Calculations on CsPbCo2Cl8 (R-3) with r²SCAN+U+rVV10 yield a calculated band gap with spin-orbit coupling of 0.00 eV. Calculations on Ba<sub>3</sub>SrGa<sub>3</sub>Al<sub>3</sub>O<sub>12</sub>Te (P1, triclinic) with HSE06 yield a calculated band gap of 3.29 eV. Calculations on the WSi<sub>2</sub>(110)/SrTiO<sub>3</sub>(110) interface with r²SCAN+rVV10 (remark: this method failed a lab check: work of separation) yield a work of separation of 1.38 J/m². Calculations on Ni2PdP (Cmcm) with r2SCAN yield an elastic constant (C11) of 266 GPa, an elastic constant (C12) of 152 GPa, an elastic constant (C13) of 182 GPa, an elastic constant (C22) of 274 GPa, an elastic constant (C23) of 158 GPa and an elastic constant (C33) of 295 GPa. With r2SCAN, we obtain for Pd<sub>2</sub>PtCd<sub>2</sub>In (Pmc2<sub>1</sub>, orthorhombic) a bulk modulus of 137 GPa. With r²SCAN+U ΔSCF, scaled to measurement, we obtain for Gd6Al9SiO23N (C2) an estimated energy of Ce³⁺'s lowest 4f-5d absorption of 1.89 eV. With PBEsol, we obtain for CrAsSiO (P4/nmm, tetragonal) (remark: doubtful) a density of states within about 0.2 eV of the Fermi level of 0.277 states/eV per atom. With RPA@r²SCAN, we obtain for V<sub>2</sub>Ni<sub>3</sub> (I4/mmm, tetragonal) a formation energy of -0.14 eV per atom. Calculations on FeCr<sub>2</sub>S<sub>4</sub> (Fd-3m, cubic) with SevenNet-l3i5 (machine-learned potential) (remark: not the ground state) yield a volume of 16.5 Å³ per atom. Experimentally, FeCr2S4 (Fd-3m) has a volume of 17.85 Å³/atom (diffraction). Calculations on Sr<sub>3</sub>Cu<sub>2</sub>Ge<sub>3</sub> (Cmcm, orthorhombic) with r2SCAN yield a plasma energy in r2SCAN of 2.53 eV, a resistivity at 300 K of a square wire 8 nm wide in r2SCAN of 50.0 μΩ cm, a phonon-limited resistivity at 77 K by Ziman's formula in r2SCAN of 16.82 μΩ cm, a Drude lifetime of the electrons at 300 K in r2SCAN of 8.8 fs, a rise of the phonon-limited resistivity with temperature at 300 K in r2SCAN of 0.349 % per K and a ratio of the highest to the lowest resistivity by direction of 7.73. With r2SCAN, we obtain for Ba<sub>4</sub>Ga<sub>2</sub>O<sub>7</sub> (P2<sub>1</sub>/c, monoclinic) a static dielectric constant of 23.7. Calculations on C<sub>15</sub>H<sub>16</sub>N<sub>2</sub>O<sub>3</sub> (P-1, triclinic) with r²SCAN+rVV10 yield an electron mass (at 4° from a) of 2.7 m_e, an electron mass (at 24° from b) of 7.3 m_e and an electron mass (at 14° from [111]) of 38 m_e. Calculations on LaCr2Si2C (P4/mmm) (+1% uniaxial strain along [001], other dimensions held) with HSE06 (remark: without LO-TO splitting) yield a highest zone-center phonon frequency of 501 cm⁻¹. Calculations on the point defect H<sub>i</sub> in LiAs<sub>3</sub>O<sub>8</sub> (C2/m, monoclinic) with a hydrogen-like model (on r²SCAN+rVV10's band mass) (remark: a hydrogen-like estimate) yield a defect's deepest level by DD-RSH-CAM, from the nearer band edge of 0.02 eV and an interstitial hydrogen's donor level below the conduction-band bottom, by DD-RSH-CAM of 0.02 eV. With r2SCAN, we obtain for La<sub>3</sub>Mg<sub>2</sub>Pd<sub>6</sub> (Im-3m, cubic) a shear modulus of 28.9 GPa, a Young's modulus of 76.7 GPa, a Poisson ratio of 0.33, a density of 7.77 g/cm³, a hydrostatic bulk modulus of 73.3 GPa and a universal anisotropy index of 1.4. Calculations on Pb5SSe4 (I4/m) with LDA (remark: doubtful: the gap is so narrow that the bands may be inverted) yield a hole mass (harmonic mean over directions) of 0.090 m_e.